Simulation summary

Task: estimate the DFT-HSE06 result for AlGeSe [R-3m].
Answer: computed minimum direct band gap 1.45 eV and computed fundamental gap including spin–orbit effects 1.27 eV

Task: estimate the r2SCAN+rVV10 result for I4/mmm WSi2(001) on Fm-3m BaTe(100).
Answer: minimum interfacial distance 2.67 Å and interface dipole 1.34 eV

Task: estimate the DFT-r2SCAN result for Ni7Pt2Cu [P-1].
Answer: local magnetic moment on Pt 0.27 Bohr magnetons

Task: estimate the DFT-r2SCAN result for Pr4O4(PO4)Cl [Pmn2_1] (remark: 4f levels left out).
Answer: computed band gap E_g 5.13 eV

Task: estimate the r2SCAN+rVV10 result for La4Bi2AsP [P2/m].
Answer: density of states at the Fermi level 0.089 per eV per atom

Q: What does DFT-HSE06 give for the (100) surface plane of SrAg2Zn2 [P4/nmm] (8.9 Å thick) (remark: doubtful)?
A: The DOS near E_F (about ±0.2 eV) is 0.407 states/eV per atom.

Task: estimate the DFT-r2SCAN result for Cs3AgF6 [I4/mmm].
Answer: E_above_hull 23 meV/atom, E_coh 3.32 eV atom⁻¹ and mass density 4.68 g/cc

Q: What does r2SCAN + spin-orbit coupling give for electrons as charge carriers in W2MoTe4Se2 [P3m1] (remark: The undoped crystal's own electrons and holes change the coefficient by 10 μV/K or more up to 10¹⁸ per cm³ at 300 K, up to 10¹⁹ at 600 K and up to 10²⁰ at 900 K, and the second set's often at heavier doping and lower temperature too. Those values hang on the gap, and on giving electrons and holes the same relaxation time. r2SCAN usually makes a gap too narrow. HSE06 gives these bands a gap of 0.38 eV)?
A: The thermoelectric power (TEP) at 600 K with doping of 1e+18 per cubic centimetre is -110 μV/K, the thermoelectric power (TEP) at 600 K with doping of 1e+19 per cubic centimetre is -219 μV/K and the thermoelectric power (TEP) at 600 K with doping of 1e+20 per cubic centimetre is -132 μV/K.

Q: What does r2SCAN+rVV10 give for Rb2Cu2MnTe4 [C2/m]?
A: The per-atom electron population of the occupied Rb(4p) states is 6.0, the mean energy of the filled rubidium 4p states measured from the Fermi level is -11.39 eV, the per-atom electron population of the occupied Cu(3d) states is 9.7, the mean energy of the filled copper 3d states measured from the Fermi level is -2.74 eV, the per-atom electron population of the occupied Mn(3d) states is 5.5 and the mean energy of the filled manganese 3d states measured from the Fermi level is -3.20 eV.

Task: estimate the an estimate of Ce³⁺'s light (r2SCAN+U ΔSCF and a learned potential's force constants) result for Cs3Sr2H7 [I4/mmm].
Answer: estimated Stokes shift for trivalent cerium 0.27 eV and estimated spectral width of each of the two luminescence bands of trivalent cerium at room temperature 305 meV

In the lab, NaTiSi2O6 (C2/c) shows a bulk modulus of 115.9 GPa (single crystal, high-pressure single-crystal X-ray diffraction).
Q: What does DFT-r2SCAN give for NaTiSi2O6 [C2/c]?
A: The B_0 is 113 GPa.

Task: estimate the DFT-r2SCAN result for Hf2Fe2Co5 [Fmmm].
Answer: magnetic polarization J 1.13 T and spin polarization of the density of states at the Fermi level -38 %

Q: What does DFT-PBEsol give for Be2Ge2PBi3 [C2]?
A: The heat of formation is 0.16 eV atom⁻¹.

Q: What does DFT-r2SCAN give for CrCoIr2 [Pmm2]?
A: The Cr-site V_zz is 0.77 ×10²¹ V/m², the quadrupole asymmetry parameter for chromium is 0.32, the magnitude of the Cr quadrupole coupling constant is 2.81 MHz, the highest nuclear quadrupole resonance frequency of chromium is 1.43 MHz and the quadrupole asymmetry parameter for cobalt is 0.83.

Q: What does DFT-HSE06 give for the N_i[0] defect in ScTaFe4 [F-43m] (24-atom cell, μ_i = μ_i(pure element)) (remark: doubtful: it includes the strain energy of another functional's geometry)?
A: The E_f is 0.66 eV.

Task: estimate the DFT-r2SCAN result for BaRhSn5 [P4/mmm].
Answer: per-atom electron population of the occupied Sn(5p) states 2.6 and mean energy of the filled tin 5p states measured from the Fermi level -2.95 eV

Task: estimate the r2SCAN with hybrid band edges result for 4H-SiC with a GaLaO3 overlayer (remark: a learned potential made the glass; this method failed a lab check: barrier for electrons).
Answer: CBO (insulator relative to the semiconductor) 0.095 eV

Q: What does r2SCAN+rVV10 with HSE06 band edges give for F on O's site in Sr4SbAsO [I4mm] (in the growth that favours it most) (remark: further charges may be stable)?
A: The formation energy in the +1 charge state with the Fermi level at the valence band maximum is -1.18 eV and the formation energy in the 0 charge state with the Fermi level at the valence band maximum is 0.55 eV.

Task: estimate the r2SCAN + spin-orbit coupling result for 6-manganese tetraphosphide (remark: The undoped crystal's own electrons and holes change the coefficient by 10 μV/K or more up to 10¹⁸ per cm³ at 600 K and up to 10¹⁹ at 900 K, and the second set's often at heavier doping and lower temperature too. Those values hang on the gap, and on giving electrons and holes the same relaxation time. r2SCAN usually makes a gap too narrow).
Answer: thermoelectric power of the undoped crystal at 600 K with density-of-states scattering 378 μV/K and thermoelectric power of the undoped crystal at 900 K with density-of-states scattering 217 μV/K

Q: What does r2SCAN+rVV10 give for TaPdSi [P-62m]?
A: The computed band gap E_g is 0.00 eV.

Task: estimate the DFT-r2SCAN result for MnPd9Ag2 [P4/mmm].
Answer: plasma energy 5.41 eV, √⟨v_F²⟩ 4.42 ×10⁵ m/s, ρλ 9.47 ×10⁻¹⁶ Ω m², ħω_p,min 5.24 eV, highest plasma frequency ω_p in any direction 5.50 eV and resistivity × MFP along the best axis 9.43 ×10⁻¹⁶ Ω m²

Task: estimate the DFT-r2SCAN result for MoZn5 [Cmmm].
Answer: heat of formation 0.00 eV atom⁻¹

Task: estimate the SevenNet-0 (machine-learned potential) result for ScAsO3 [R3m].
Answer: volume 14.9 A^3/atom

Q: What does DFT-r2SCAN give for Ca4Rh4SnSi2GeN4 [Pm]?
A: The mean nearest-neighbor distance d_NN(Ge) is 1.794 Å and the mean nearest-neighbor distance d_NN(Sn) is 1.994 Å.

Q: What does DFT-r2SCAN give for Sc2ZrRh5Si2 [P4/mbm]?
A: The partial DOS of Sc 3d states at E_F per eV and Sc atom is 0.36, the partial DOS of Zr 4d states at E_F per eV and Zr atom is 0.27, the partial DOS of Rh 4d states at E_F per eV and Rh atom is 0.24 and the partial DOS of Si 3p states at E_F per eV and Si atom is 0.19.

Q: What does DFT-r2SCAN give for La3Rh2Pd2Sn4 [Immm]?
A: The volume-normalized absorption cross section of a small nanosphere in water (400–700 nm) is 18 μm²/μm³ and the volume-normalized absorption cross section of a small nanosphere in water (700–1350 nm) is 7.0 μm²/μm³.

Task: estimate the r2SCAN+U result for pyrochlore Mn2In2O7.
Answer: max. atomic moment 2.68 Bohr magnetons, magnetic polarization J 0.607 T and energy of the lowest non-ferromagnetic order relative to the ferromagnetic state 13 meV per magnetic atom

Q: What does DFT-r2SCAN give for Rh3PtGe2 [Pmc21]?
A: The per-atom electron population of the occupied Rh(4d) states is 8.4, the mean energy of the filled rhodium 4d states measured from the Fermi level is -2.66 eV, the per-atom electron population of the occupied Pt(5d) states is 9.0, the mean energy of the filled platinum 5d states measured from the Fermi level is -3.67 eV, the per-atom electron population of the occupied Ge(4s) states is 1.3 and the mean energy of the filled germanium 4s states measured from the Fermi level is -9.87 eV.

Experiment gives Ba2BiTaO6 (R-3) a band gap of 3.2 eV (film, 40 nm, optical absorption).
Q: What does DFT-HSE06 give for monoclinic Ba2BiTaO6 (-3% [010] uniaxial strain)?
A: The computed minimum direct band gap is 3.374 eV, the strain energy per atom is 7.667 meV/atom and the tension-positive uniaxial stress is -5.035 GPa.

Task: estimate the DFT-r2SCAN result for Nb2CrFe [P4/mmm].
Answer: plasma energy 5.60 eV, √⟨v_F²⟩ 5.32 ×10⁵ m/s, ρλ 8.88 ×10⁻¹⁶ Ω m², ħω_p,min 5.56 eV, highest plasma frequency ω_p in any direction 5.61 eV and resistivity × MFP along the best axis 8.67 ×10⁻¹⁶ Ω m²

Task: estimate the DFT-r2SCAN result for NaPtTeO6 [P-31c].
Answer: net spin moment 0.11 Bohr magnetons per atom

Q: What does r2SCAN+rVV10 give for C22H22O4 [P-1]?
A: The E_above_hull is 182 meV/atom, the E_coh is 5.02 eV atom⁻¹ and the mass density is 1.39 g/cc.